Calculated properties

## Ni6CaB4 (P-3m1)
r2SCAN results
mean Bader charge (Ca): 1.46 e
mean Bader charge (Ni): -0.05 e
mean Bader charge (B): -0.30 e

## ilmenite-type TiNiO3, +3% strain applied along the [1-100] axis
rigid-ion Morse (force field) results
remark: not the ground state
lowest optical phonon at the zone centre (negative if imaginary): 147.8 cm⁻¹

## 1L-BiOCl/1L-SiH
HSE06 with r2SCAN's spin-orbit shift results
computed lower sheet's gap: 2.91 eV
computed upper sheet's gap: 3.51 eV

## Y4N2S3 (C2/m), at 300 K
r2SCAN results
median free path (heat carriers): 57 nm
median speed (heat carriers): 3.0 km/s
median lifetime (heat carriers): 18 ps

## AlAuNbTi (Pmmm)
r2SCAN results
states at the Fermi level: 0.68 per eV per atom

## WBa6O6F6 (R-3), (10-10) slab
r2SCAN+rVV10 results
surface energy: 0.62 J/m²

## AuCu (I41/amd)
r2SCAN results
volume: 14.6 Å³ per atom
lab value: AuCu (P4/mmm): volume = 14.39 Å³/atom (diffraction)

## HfSiO4 (I41/amd), Al_Si–F_O pair
HSE06 results
binding energy (positive if they attract) (Fermi level at the valence band's top): 0.48 eV
binding energy (positive if they attract) (Fermi level at mid-gap): 1.12 eV
binding energy (positive if they attract) (between neutral defects): 6.70 eV

## AgSn2Te4 (R-3m)
r2SCAN+rVV10 results
electrons per atom (filled shells, Ag 4d): 9.8
band centre from the Fermi level (filled shells, Ag 4d): -4.41 eV
electrons per atom (filled shells, Sn 5s): 1.6
band centre from the Fermi level (filled shells, Sn 5s): -7.09 eV
electrons per atom (filled shells, Sn 5p): 2.2
electrons per atom (filled shells, Te 5s): 1.8

## Tl2MgSnS4 (I-42m)
r2SCAN+rVV10 shifted to the HSE06 gap results
computed onset above band gap: 1.33 eV
onset of direct absorption at 10 per μm: 3.10 eV
direct absorption at 589 nm: 0.071 per μm
efficiency of an ideal solar cell 0.5 μm thick by direct absorption: 5.7 %

## OsLiCl6 (R-3)
LDA results
net magnetic moment: 0.36 μB per atom

## Ti3Zr2Hf2 (C2/m)
r2SCAN results
field gradient Vzz (Hf): 10.0 ×10²¹ V/m²
field gradient's asymmetry (Hf): 0.31
quadrupole coupling size (Hf): 818 MHz
highest NQR line (Hf): 174 MHz
field gradient Vzz (Zr): 4.35 ×10²¹ V/m²
field gradient's asymmetry (Zr): 0.53

## SnPtLa4 (P21/m)
r2SCAN results
nearest neighbours (La–Pt): 2.91 Å
nearest neighbours (La–Sn): 3.31 Å

## Cs2PdI2Cl4 (I4/mmm)
r2SCAN and r2SCAN+rVV10 results
electronic permittivity: 7.64
ionic permittivity: 10.2
refractive index: 2.76
birefringence: 1.884
reflectance below the gap: 0.220
electronic polarisability: 47.4 Å³ per formula unit

## Mg2BaSe3 (Immm), (001) slab, Mg termination above Se, from the bulk band edges
HSE06 results
surface electron affinity: 2.90 eV

## Pd(100)/MoSi2N4 monolayer junction
r2SCAN+rVV10 results
unrelaxed work of separation: 0.692 J/m²
spacing: 2.533 Å
work function of the contact: 5.149 eV
change of vacuum level on adding the sheet: -1.153 eV

## galena (PbS) (Fm-3m), Ru_i, under the most favorable growth conditions for the defect
r2SCAN+rVV10 with HSE06 band edges results
remark: further charges may be stable
formation energy with Fermi level in mid gap: 3.18 eV

## ZnK2GeF6 (R-3)
r2SCAN results
nearest neighbours (Zn–F): 2.03 Å
nearest neighbours (Ge–F): 2.21 Å
nearest neighbours (K–F): 2.73 Å

## Rh3YB2 (P6/mmm)
r2SCAN results
superconducting gap: 0.62 meV
gap spread: 95 %
London penetration depth: 53 nm
coherence length: 110 nm
Sommerfeld coefficient with phonon enhancement: 8.8 mJ/(K² mol of formula units)
states of both spins at Fermi level: 0.36 per eV per atom

## C16H6O8Pb2 (C2/m)
r2SCAN and r2SCAN+rVV10 results
highest polar longitudinal frequency: 3215 cm-1

## CuZr4As (P4/mcc)
PBEsol results
density of states within about 0.4 eV of the Fermi level: 0.898 states/eV per atom
shear modulus (Hill average): 54.15 GPa
Young's modulus (Hill average): 142.2 GPa
elastic constant C11: 198.0 GPa
elastic constant C12: 91.55 GPa
elastic constant C13: 93.47 GPa

## CoCr2Sc (Pmma)
r2SCAN results
volume: 14.3 Å³ per atom

## Al6Ga3Co2Ba (P6/mmm)
r2SCAN results
shear modulus: 65.2 GPa
Young's modulus: 157 GPa
Poisson ratio: 0.21
density: 4.90 g/cm³
hydrostatic bulk modulus: 89.9 GPa
universal anisotropy index: 0.05

## GaIrLa3 (P-1)
r2SCAN results
formation energy: -0.63 eV per atom

## TmO2H (P21/m)
r2SCAN results
remark: 4f levels left out
energy above hull: 0.0 meV/atom
density: 8.08 g/cm³

## C15 Co2Ta (Fd-3m), (100) slab, a half layer of Ta termination above 2 Co
r2SCAN results
moment within spheres of topmost atoms (Co): 1.73 μB

## Y8C3OSe4 (R-3m)
r2SCAN results
volume: 19.7 Å³ per atom

## Pa2Tl3NaTe6 (C2/m)
r2SCAN+rVV10 results
electron density of states mass: 2.6 m_e
effective density of conduction states at 300 K: 1.1e+20 per cm³
distance to the next conduction band of its spin: 0.07 eV
hole density of states mass: 19 m_e
effective density of valence states at 300 K: 2.1e+21 per cm³
distance to the next valence band of its spin: 0.03 eV

## AgCuMgY (F-43m)
r2SCAN results
mean Bader charge (Y): 1.61 e
mean Bader charge (Mg): 1.48 e
mean Bader charge (Cu): -1.42 e
mean Bader charge (Ag): -1.67 e

## a-Sb41Te59
r2SCAN+rVV10 results
remark: a learned potential made the glass
harmonic heat capacity (500 K): 0.198 J/(g K)
harmonic heat capacity (600 K): 0.198 J/(g K)

## C24H46Cl2P2Pd (P-1)
r2SCAN+rVV10 results
electron density of states mass: 15 m_e
effective density of conduction states at 300 K: 1.5e+21 per cm³
distance to the next conduction band: 1.70 eV
hole density of states mass: 21 m_e
effective density of valence states at 300 K: 2.5e+21 per cm³
distance to the next valence band: 0.25 eV

## InZr3Sc (Cmcm)
r2SCAN results
elastic constant (C11): 107 GPa
elastic constant (C12): 75.4 GPa
elastic constant (C13): 71.0 GPa
elastic constant (C22): 112 GPa
elastic constant (C23): 64.6 GPa
elastic constant (C33): 116 GPa